Experimental results

compound, source, value [J/mol]
"CdS (F-43m, powder): Enthalpy of the zinc-blende to wurtzite transition (wurtzite minus zinc blende) at the Zn-free end, x = 0, of Cd1-xZnxS, from measured ZnS-CdS phase boundaries fitted with a regular solution model; uncertainty 50 J/mol", lab-measured, 550